Calculated properties

| Formula | Space group | System | experiment | Functional | Remark | Result |
|---|---|---|---|---|---|---|
| TiNiCa₂O₆ | C2/m | - | - | r2SCAN, of the electrons alone, at long wavelengths | - | optical index n 3.091; birefringence 0.084 |
| rock-salt YS | - | - | volume = 20.65 Å³/atom (diffraction) | revTPSS | - | volume per atom 20.9 Å³ per atom |
| Mg₄As₂N | I4/mmm | - | - | DFT-r2SCAN | - | formation energy per atom -0.72 eV atom⁻¹ |
| tin-decorated Σ5(210) boundary of iron | - | - | - | VASP (PBEsol) | - | average segregation energy -0.845 eV per solute; energy of segregation of the least tightly bound solute -0.845 eV; GB excess volume 1.32 Å |
| PrOs2B2 | Fddd | - | - | DFT-r2SCAN | - | volume per atom 15.2 Å³ per atom |
| Ti₃Mn₃O₈ | P4₃2₁2 | - | - | r2SCAN+U | the magnetic order is undecided | net spin moment 0.21 μB per atom |
| ordered Rb₀.₆Na₀.₄Br | I4/mmm | ε_biax = +4.5% in the (001) plane, all other strains zero | - | DFT-HSE06 | - | computed bandgap energy 4.79 eV |
| ordered AlAs₀.₂₅P₀.₇₅ | P-4m2 | - | - | DFT-PBEsol | - | electron effective mass 0.30 m_e |
| NiBa₃Si | P-6m2 | - | - | r2SCAN+rVV10 | - | largest atomic magnetic moment 0.14 μB; J_s 0.07 T; energy advantage of parallel spin alignment over the best alternative arrangement 140 meV per magnetic atom |
| CsSb | P3₁21 | - | CsSb (P212121): band gap = 0.8 eV | HSE06 with spin-orbit coupling | - | computed bandgap energy 1.37 eV |
| TiVC | R3m | fixed ZrTiC cell | - | DFT-PBEsol | - | bulk resistivity at room temperature 44.7 micro-ohm cm |
| YScInN3 | I4mm | (110) surface, 4.7 Å film | - | DFT-HSE06 | - | surface electron affinity 2.57 eV |
| PdCaGe₃ | I4mm | wavelength: 633, thickness: 10 | - | PBEsol, from the optical spectrum | - | conduction-electron plasma energy 5.20 eV |
| V₄SrRb₂O₁₂ | P4/mmm | - | - | r2SCAN+rVV10 | - | net spin moment 0.00 μB per atom |
| AlTi | Pnma | - | - | DFT (LDA) | - | density of states within about 0.2 eV of the Fermi energy 0.642 states/eV per atom |
| NaGaGe2O6 | C2/c | - | - | DFT-HSE06 | - | computed lowest direct bandgap 5.05 eV |